[DFT-r2SCAN] GdRhBi [Pnma]: magnetic moment per atom = 0.0 μB per atom
[DFT-r2SCAN] Hf2AsN [P6_3/mmc]: crystallographic density Dx = 12.15 g/cm³, crystal binding energy relative to isolated atoms = 6.51 eV atom⁻¹, density of states at the Fermi energy = 0.144 per eV per atom
[DFT-PBE] MnO2 [C2/m]: crystallographic density Dx = 5.08 g/cm³, decomposition energy (negative if stable) = 15 meV/atom, crystal binding energy relative to isolated atoms = 5.05 eV atom⁻¹ [expt.: MnO2 (phase not stated): cohesive energy 1299.1 kJ/mol, or 4.4881 eV per atom (298 K); MnO2 (pyrolusite, P42/mnm): density 5.026 g/cm³ (specific gravity)]
[DFT-HSE06] Ti5O8(SO4)2 [I222]: calculated bandgap energy = 5.0 eV
[HSE06@PBE] ZnSiN2 [R3m], biaxial ε∥ = +4.5%, (11-20) plane: calculated bandgap energy = 1.6 eV
[r²SCAN+rVV10] ThSiSe [I4/mmm]: enthalpy of formation = -1.4 eV atom⁻¹
[DFT-r2SCAN] ZrRu2Be [Fm-3m]: crystallographic density Dx = 8.84 g/cm³, crystal binding energy relative to isolated atoms = 5.79 eV atom⁻¹, density of states at the Fermi energy = 0.99 per eV per atom
[DFT-PBEsol] 4H-Ag [P6_3/mmc], biaxial ε∥ = -3%, (0001) plane: phonon-induced electrical resistivity parallel to the basal plane at room temperature = 1.552 uOhm cm, phonon resistivity ρph parallel to c at room temperature = 1.770 uOhm cm, electron-phonon coupling strength λ = 0.121, electronic mean free path ℓ at room temperature = 53.08 nm [expt.: unstrained Ag (Fm-3m): resistivity 1.587 μΩ cm (polycrystal, 293 K, handbook value), electron–phonon coupling constant 0.13 (recommended thermodynamic lambda); unstrained Ag (fcc, Fm-3m): resistivity 1.6 μΩ cm (293 K)]
[PET-OMat-S (machine-learned potential)] MgMnO2 [P4/mmm] (remark: not the ground state): cell volume per atom = 11 Å^3/atom
[DFT-HSE06] CuScW2O8 [P-1]: calculated smallest direct band-gap energy Eg,dir = 2.26 eV
[PBE+D3(BJ)] Sn4Se3S5 [Cm], biaxial ε∥ = +0.75%, (001) plane: CBM effective mass = 0.37 m_e
[rVV10] SnO [Pnma], atomically thin sheet, 3 layers thick: cleaving energy = 0.4 J/m²
[DFT-PBE] HfZr7C6N2 [C2/m]: enthalpy of formation = -1.3 eV atom⁻¹
[rev-vdW-DF2] KSnSb [P6_3mc]: crystallographic density Dx = 4.24 g/cm³, decomposition energy (negative if stable) = -46 meV/atom
[r²SCAN+rVV10] Rb2Cu2ZrSe4 [C222]: enthalpy of formation = -1.1 eV atom⁻¹
[DFT-HSE06] CuFeGe2N4 [Pc]: cell volume per atom = 11 Å^3/atom
[DFT-r2SCAN] LaRhBi [F-43m]: cell volume per atom = 27 Å^3/atom
[DFT-r2SCAN] BaMnON [Cmcm]: largest atom-resolved magnetic moment = 2.95 Bohr magnetons, spontaneous magnetization = 0.00 T, lowest energy among non-FM spin configurations, referenced to FM = -186 meV per magnetic atom
[PET-OMat-S (machine-learned potential)] TiRu2Ga [P4/mmm]: compression modulus = 202 GPa
[DFT-r2SCAN] SrPtRh2O6 [Cmmm]: cell volume per atom = 12 Å^3/atom
[GW (G₀W₀@PBE)] MgO [Fm-3m]: calculated min. direct gap = 7.156 eV [expt.: band gap 7.5 eV (cubic)]
[DFT (LDA)] delta-Pd2Al3: cell volume per atom = 15 Å^3/atom
[DFT-r2SCAN] Mn2Co2Ga [R-3m]: crystallographic density Dx = 8.03 g/cm³, crystal binding energy relative to isolated atoms = 3.93 eV atom⁻¹, density of states at the Fermi energy = 0.582 per eV per atom
[DFT-r2SCAN] Au3Tl2Sb2 [P2/m]: crystallographic density Dx = 10.59 g/cm³, crystal binding energy relative to isolated atoms = 2.82 eV atom⁻¹, density of states at the Fermi energy = 0.277 per eV per atom
[PBEsol+DMFT at 600 K with a fixed double counting] Ti2O3F [Amm2], double counting: fixed, kelvin: 600: magnetic-ion share of the DMFT DOS at the gap edge where that share is smaller (0 if gapless or if a wide band sets the gap) = 0.0 %
[DFT-PBE] ZrGeTe [P4/nmm]: crystallographic density Dx = 7.03 g/cm³, decomposition energy (negative if stable) = -45 meV/atom, crystal binding energy relative to isolated atoms = 4.91 eV atom⁻¹, density of states at the Fermi energy = 0.15 per eV per atom [expt.: density 7.51 g/cm³ (tetragonal, directly measured, not X-ray)]
[DFT-HSE06] BaTh2O2N2 [R-3m]: calculated bandgap energy = 2.2 eV
[r²SCAN+rVV10] CaCdN [P4/nmm] (remark: the magnetic order is undecided): largest atom-resolved magnetic moment = 0.10 Bohr magnetons, spontaneous magnetization = 0.02 T, absolute spin polarisation at the Fermi level = 12 %, lowest energy among non-FM spin configurations, referenced to FM = 1 meV per magnetic atom
[r²SCAN+rVV10] Li3HS [P4/mbm]: magnetic moment per atom = 0.0 μB per atom
[DFT-r2SCAN] NaZn2Ga2 [I4/mmm]: calculated bandgap energy = 0.0 eV
[DFT-r2SCAN] HfTa2Os2 [I4/mmm]: cell volume per atom = 17 Å^3/atom
[DFT-PBEsol] InGaN2 [I-42d]: shear modulus (VRH average) = 75.46 GPa, isotropic Young's modulus in the Voigt–Reuss–Hill (VRH) scheme = 195.4 GPa, elastic modulus C11 = 220.4 GPa, elastic modulus C12 = 130.0 GPa, elastic modulus C13 = 131.1 GPa